Laboratory data

C4H2N (P21/c, 56 atoms per cell, 296 K, diffraction) was studied experimentally, and its volume of the unit cell equals 596 Å³.